First-principles data

monoclinic PtRu$_5$Nb$_4$ (C2/m, no. 12)
functional: DFT-r2SCAN
11 component of the elastic stiffness tensor in Voigt notation: 386 GPa
12 component of the elastic stiffness tensor in Voigt notation: 198 GPa
13 component of the elastic stiffness tensor in Voigt notation: 176 GPa
22 component of the elastic stiffness tensor in Voigt notation: 360 GPa
23 component of the elastic stiffness tensor in Voigt notation: 211 GPa
33 component of the elastic stiffness tensor in Voigt notation: 389 GPa

orthorhombic Ga$_6$ZnSr$_5$S$_{15}$ (Ama2, no. 40)
functional: DFT-r2SCAN
Zn-site V$_{zz}$: 1.24 ×10²¹ V/m²
quadrupole asymmetry parameter for zinc: 0.12
absolute value of eQV_zz/h at the zinc nucleus: 3.67 MHz
highest Zn NQR frequency: 1.10 MHz

orthorhombic Al$_2$Ba$_3$Ge$_3$ (Cmcm, no. 63)
functional: DFT-r2SCAN
modulus of elasticity in shear: 22 GPa
Young's modulus E: 54 GPa

orthorhombic NbAgRb$_2$S$_4$ (Fddd, no. 70), iron substitutional on niobium (FeNb), growth conditions giving the lowest defect formation energy
functional: r2SCAN+rVV10 with HSE06 band edges
midgap formation energy: 1.11 eV

Mg2In2Se5 (P-3m1), Mg vacancy
functional: r2SCAN+rVV10 with HSE06 band edges
unpaired electron count at charge +4: 0.00
unpaired electron count at charge +3: 1
unpaired electron count at charge +2: 0.00
unpaired electron count at charge 0: 0.00
unpaired electron count at charge -1: 1
unpaired electron count at charge -2: 0.00

trigonal CdMgTe$_2$ (P3m1, no. 156), 300 K
functional: r2SCAN+rVV10
lattice thermal conductivity: 5.6 W/mK
κ$_{lat}$ without phonon-isotope scattering: 5.7 W/mK
phonon thermal conductivity κ$_{ph}$ in grains of size 100 nm: 2.8 W/mK
lattice thermal diffusivity: 4.7 mm²/s
heat capacity at constant volume (C$_v$): 1.17 MJ/(m³ K)
mode-heat-capacity-weighted average anharmonic linewidth as a percentage of frequency: 1.4

hexagonal Ga$_2$Sr (P6/mmm, no. 191)
functional: DFT-r2SCAN
net magnetic moment μ: 0.00 μ_B/atom

orthorhombic Ga$_5$P$_3$Se$_3$ (Pmm2, no. 25), nitrogen substitutional on selenium (NSe), Wyckoff site 2h, x = 0.5, y = 0.34, z = 0.73
functional: r2SCAN with HSE06 band edges
remark: further charges may be stable
E$_{ZPL}$ (electron capture, initial charge 0): 1.10 eV
Franck–Condon relaxation energy on electron trapping by the 0 charge state: 0.45 eV
average phonon energy for electron capture in charge state 0: 21 meV
S (Huang–Rhys, lower bound) for e⁻ capture at q = 0: 21.3
classical energy barrier to non-radiative electron capture by the defect in charge state 0: 0.23 eV
PL peak position for radiative electron capture by the 0 charge state: 0.65 eV

rhombohedral Sn$_2$NaAs$_2$ (R$\bar{3}$m, no. 166), +1.5% [1$\bar{1}$00] uniaxial strain
functional: PET-MAD-S 1.6 (machine-learned potential)
volume per atom: 25.8 Å3/atom
measured: unstrained Sn2NaAs2 (R-3m): volume = 25.55 Å³/atom (diffraction)

CH3SiNO (Pnma), +1% biaxial strain in the (001) plane
functional: HSE06+D3
volume per atom: 13.3 Å3/atom

WSeS/MoSeTe heterobilayer
functional: r2SCAN+rVV10 with HSE06 band edges
ΔE$_c$ (WSeS relative to MoSeTe): -0.534 eV

trigonal PdBaSeO$_6$ (P312, no. 149)
functional: DFT-r2SCAN
O-site V$_{zz}$: -14.8 ×10²¹ V/m²
quadrupole asymmetry parameter for oxygen: 0.71
absolute value of eQV_zz/h at the oxygen nucleus: 9.15 MHz
highest O NQR frequency: 2.54 MHz

monoclinic SnU$_2$S$_6$ (C2/m, no. 12)
functional: r2SCAN+rVV10
electron effective mass: 11.00 m_e

orthorhombic MnKBr$_3$ (Pnma, no. 62)
functional: DFT-HSE06
largest magnitude of the magnetisation integrated over one Mn-centred atomic sphere: 4.52 μB

triclinic ZnAs$_2$F$_{12}$ (P$\bar{1}$, no. 2)
functional: r2SCAN+rVV10
formation enthalpy: -2.38 eV/atom

cubic HfAu$_3$NaTe$_4$ (P$\bar{4}$3m, no. 215)
functional: r2SCAN+rVV10
Na-site V$_{zz}$: 0.00 ×10²¹ V/m²
Hf-site V$_{zz}$: 0.00 ×10²¹ V/m²
Te-site V$_{zz}$: -25.9 ×10²¹ V/m²
quadrupole asymmetry parameter for tellurium: 0.00